LDA run on rock-salt lead monosulfide, +3.6% (001) biaxial strain finished: calculated smallest direct gap = 0.162 eV [measured: unstrained PbS (rocksalt, Fm-3m): smallest direct gap 0.41 eV (300 K)]
LDA run on SrAg2Si2 in I4/mmm finished: density of states within about 0.2 eV of the Fermi level = 0.286 states/eV per atom
SevenNet-0 (machine-learned potential) run on cubic lanthanum dihydride, +2% (001) biaxial strain (remark: without LO-TO splitting) finished: top optical phonon = 684 cm⁻¹
LDA run on LuN in Fm-3m finished: calculated band gap = 0.00 eV [measured: band gap 1.6 eV (rock-salt)]
TASK run on Mo(PO4)N in Cmc21 finished: calculated excess of the least direct gap over the band gap in TASK = 0.04 eV
LDA run on TiSiSe in P4/nmm finished: elastic constant C44 = 102.2 GPa, Poisson's ratio (Hill average) = 0.207, longitudinal speed of sound in a polycrystal = 6.901 km/s, transverse speed of sound in a polycrystal = 4.196 km/s, elastic Debye temperature = 555.1 K
LDA run on NaCl-type strontium monotelluride, +2.4% biaxial strain parallel to (110), zero out-of-plane strain (remark: doubtful) finished: mean electron mass = 0.30 electron masses
PBE run on lithium iodide (LiI) in Fm-3m finished: shear modulus (Hill average) = 12.39 GPa, Young's modulus (Hill average) = 30.77 GPa, elastic constant C11 = 33.27 GPa, elastic constant C12 = 13.20 GPa, elastic constant C44 = 14.26 GPa, highest zone-centre vibration of the computed cell = 132.3 cm⁻¹ [measured: shear modulus 10.89 GPa (rock salt, single crystal, 295 K, Hill average of single-crystal constants, ultrasonic pulse), Young's modulus 27.45 GPa (NaCl structure, polycrystal, 298 K, Voigt-Reuss-Hill average of single-crystal constants, from single-crystal elastic constants), C11 29.22 GPa (295 K, adiabatic constant), C12 14.21 GPa (NaCl structure, single crystal, 298 K, adiabatic, ultrasonic), C44 13.5 GPa (single crystal, 298 K)]
PBE run on Li3Hg in P63/mmc finished: net moment = 0.00 μB per atom
HSE06 run on NaCuS in P63/mmc finished: calculated least direct gap = 1.48 eV, density = 3.64 g/cm³, energy above competing phases = 10 meV/atom
PBE run on Ti15Ga2Sn3 in R3m finished: bulk modulus = 116 GPa
PBE+D2 run on titanium(IV) oxide (TiO2) in P3221, -0.8% (0001) biaxial strain finished: energy relative to the unstrained cell = -3.966 meV/atom, mean in-plane stress, positive in tension = 0.993 GPa
rVV10 run on Hf3TaSe7Te in P3m1, neutral Se vacancy (site 5 of 7), 36-atom cell finished: mean outward shift of the defect site's first shell of neighbours = 0.304 Å, largest shift of a host atom = 0.329 Å
GFN1-xTB (tight binding) run on zinc-blende beryllium selenide in F-43m, uniaxial strain ε = -2.4% along [110] finished: energy relative to the unstrained cell = 5.500 meV/atom, uniaxial stress, positive in tension = -4.407 GPa
PBE run on Sr8Cu3In4N5 in Immm finished: density = 5.16 g/cm³, energy above competing phases = -18 meV/atom, cohesive energy = 3.45 eV/atom, states at Fermi level = 0.19 per eV per atom [measured: density 5.26 g/cm³ (orthorhombic, single crystal, calculated from X-ray cell)]
MACE-MPA-0 (machine-learned potential) run on rock-salt zirconium(III) nitride, 4 GPa finished: volume = 12.1 Å³ per atom [measured: ZrN (Fm-3m) at ambient pressure: volume 11.99 Å³/atom (diffraction)]
GLLB-SC run on cubic dilithium sulfide, 20 GPa finished: calculated smallest direct gap = 7.188 eV
GW (G₀W₀@PBE) run on barium metatitanate (BaTiO3) in Amm2, +2.4% (001) biaxial strain finished: calculated smallest direct gap = 4.066 eV [measured: unstrained BaTiO3 (tetragonal, P4mm): smallest direct gap 3.13 eV (single crystal, 298 K, from k^2 extrapolation, optical absorption edge)]
HSE06 run on BaIn2Cl6 in P-6c2 finished: calculated least direct gap = 3.02 eV
HSE06 run on NaBaAgS2 in I-4m2 finished: calculated least direct gap = 2.39 eV, density = 4.69 g/cm³, energy above competing phases = 114 meV/atom
r²SCAN run on LaNiGe2 in Cmcm finished: net moment = 0.00 μB per atom
LDA run on rock-salt CsCl in Fm-3m finished: bulk modulus = 20 GPa [measured: CsCl (phase not stated): bulk modulus 18.2 GPa (adiabatic)]
r2SCAN+rVV10 run on Na2CoAlO4 in P2/m finished: density = 4.40 g/cm³, energy above competing phases = 4 meV/atom, cohesive energy = 5.03 eV/atom
r2SCAN+rVV10 run on LiCdBSe3 in P21 finished: volume = 22.8 Å³ per atom
PET-OMAD-S (machine-learned potential) run on LuTl3 in Pm-3m finished: lowest optical phonon at the zone centre (negative if imaginary) = 54.66 cm⁻¹
PET-MAD-S 1.6 (machine-learned potential) run on Ag3VSe4 in I-43m (remark: doubtful: the cell is unstable against strain in DFT) finished: elastic constant C11 = 43.25 GPa, elastic constant C12 = 50.72 GPa, elastic constant C44 = 5.95 GPa
r²SCAN run on GdAg6Zn in Fm-3m finished: density = 9.73 g/cm³, cohesive energy = 2.78 eV/atom, states at Fermi level = 0.36 per eV per atom
r²SCAN run on cesium metatantalate (CsTaO3) in Cmcm finished: density = 5.55 g/cm³, cohesive energy = 6.07 eV/atom
r²SCAN run on caesium platinide (Cs2Pt) in P63/mmc, spin-unpolarized finished: energy of formation = -0.08 eV per atom
r²SCAN run on AlB2-type niobium diboride in P6/mmm, uniaxial strain ε = -2% along [11-20] finished: lowest optical phonon at the zone centre (negative if imaginary) = 410.4 cm⁻¹, electron-phonon coupling constant λ = 0.797, electrons' mean free path at 300 K = 6.688 nm [measured: unstrained NbB2 (P6/mmm): electron–phonon coupling constant 0.36 (polycrystal, by McMillan's formula, McMillan formula from calorimetric Tc and Debye temperature)]
r²SCAN run on IrIn4 in I4/mmm finished: net moment = 0.00 μB per atom
r²SCAN run on Fe2OsIr in Fm-3m finished: largest atomic moment = 3.19 μB, magnetisation = 0.00 T, size of the spin polarisation at Fermi level = 0.0 %, lead of parallel spins over the best other order = -235 meV per magnetic atom